Compound; Space group; System; Theory; Remark; Result; experiment
Sc6GeS4; Cmcm; -; r2SCAN; -; "number of 3p electrons per sulfur atom in filled states 4.7; centroid of the occupied S 3p PDOS (EF = 0) -5.60 eV"; -
Mg2SeS; P3m1; interstitial Mg; HSE06; further charges may be stable; "(+2/+1) thermodynamic transition level above the valence band edge 3.14 eV; (+2/+1) thermodynamic transition level below the conduction band edge 0.71 eV; (+1/0) thermodynamic transition level above the valence band edge 3.37 eV; (+1/0) thermodynamic transition level below the conduction band edge 0.48 eV"; -
GaSe; -; sheet, two layers, parallel, Se over Se; LDA; -; interlayer binding energy Eb of the two sheets 0.066 J/m^2; -
K5CuSb2; R-3m; -; HSE06+SOC; -; "Seebeck tensor component Saa at 900 K without doping -679 μV/K; thermoelectric power of the undoped crystal parallel to the c axis at 900 K -729 μV/K"; -
SrNa2P4O12; P4/nbm; -; r2SCAN; -; "optical dielectric constant 2.46; ionic part of the relative permittivity 4.26; refractive index n 1.57; birefringence δ 0.044; reflectivity below the band gap 0.049; electronic polarisability 18.9 Å³ per formula unit"; -
AlGaCo2Fe2V2; P-4m2; -; r2SCAN; -; total magnetic moment per atom 0.00 Bohr magnetons per atom; -
AuZnGa; F-43m; -; r2SCAN; -; "shear modulus G 11.8 GPa; E-modulus 34.0 GPa; Poisson's coefficient ν 0.44; D_calc 10 g/cm³; bulk modulus of elasticity 98.0 GPa; universal anisotropy index A^U 1.2"; -
P63/mmc Co(10-10) on Pnma NdBO3(100); -; -; r2SCAN+rVV10; this method failed a lab check: work of separation; ideal work of separation 1.55 J/m^2; -
In4Ba5Te4S7; Imm2; -; optB88-vdW; -; "lattice parameter along the a axis 4.407 Å; b-axis length 39.285 Å; unit-cell parameter c 7.394 Å"; a = 4.376, b = 39.11, c = 7.345 Å (293 K, diffraction, on the paper's own axes)
TiZrAs2Te2; Imm2; -; r2SCAN; -; "shear modulus G 63.7 GPa; E-modulus 152 GPa; Poisson's coefficient ν 0.19; D_calc 6.94 g/cm³; bulk modulus of elasticity 81.6 GPa; universal anisotropy index A^U 0.25"; -
Ag3TaTe4; P-43m; -; r2SCAN+rVV10; without LO-TO splitting; highest-frequency Γ mode without LO–TO splitting 199 cm^-1; -
MnB4; Pnnm; +3% biaxial strain in the (100) plane; PET-OMat-S (machine-learned potential); -; "total energy per atom referenced to zero strain 24.62 meV atom⁻¹; mean in-plane stress (negative in compression) 17.48 GPa"; -
orthorhombic FeTe2; -; -; optB88-vdW; -; total magnetic moment per atom 0.00 Bohr magnetons per atom; -
VSc2Te5; C2/m; -; HSE06+D3; -; D_calc 6.00 g/cm³; -
ZrSi2O6; P-31m; -; r2SCAN; -; average electron effective mass 1.09 m_0; -
YSc2O4; Cmcm; (130) surface; r2SCAN; -; vacuum work function 2.64 eV; -
amorphous zinc gallium oxide (Zn0.64Ga0.36O1.18); -; -; r2SCAN+rVV10; a learned potential made the glass; "harmonic cV at 500 K 0.573 J/(g K); harmonic cV at 600 K 0.590 J/(g K)"; -
HfFe2Ba3O9; P-3m1; -; r2SCAN+U; -; "barium 5d density of states at the Fermi energy per eV per barium atom 0.002; iron 3d density of states at the Fermi energy per eV per iron atom 0.070; hafnium 5d density of states at the Fermi energy per eV per hafnium atom 0.012; oxygen 2p density of states at the Fermi energy per eV per oxygen atom 0.13"; -
AlFeGe2; P-3m1; -; r2SCAN; the magnetic order is undecided; "maximum magnetic moment on an individual atom 2.51 Bohr magnetons; volume magnetization μ0M 0.00 T; absolute DOS spin polarization at EF 0.00 %; ferromagnetic stabilization energy relative to the lowest competing magnetic order -1 meV per magnetic atom"; -
Cs3IBr; P2_1/m; -; r2SCAN+rVV10; -; DOS(EF) (with SOC) 0.21 per eV per atom; -
RbTlSe2H2; I4/m; -; r2SCAN+rVV10; -; splitting of the top two valence bands 0.17 eV; -
ZnCdSi2P4; I-4; neodymium incorporated on the cadmium sublattice; r2SCAN with HSE06 band edges; -; "no-phonon line energy for hole trapping by the defect in charge state 0 1.85 eV; lattice relaxation energy for hole capture by the 0 charge state 0.22 eV; avg. phonon energy (h⁺ capture at q = 0) 19 meV; classical barrier height Eb for nonradiative h⁺ capture at q = 0 2.98 eV; emission peak energy for radiative hole capture in charge state 0 1.63 eV; PL band width W(300 K) for hole capture by the 0 state 0.26 eV"; -
YGaO3; R-3; -; HSE06; -; calculated band gap 5.74 eV; -
AlMn2NbC2; P6_3/mmc; double counting: fixed, bands: pbesol, kelvin: 600; PBEsol+DMFT at 600 K with a fixed double counting; -; share of the density of states projected onto magnetic ions at the poorer gap edge in dynamical mean-field theory (0 if there is no gap or a wide band sets it) 0.00 %; -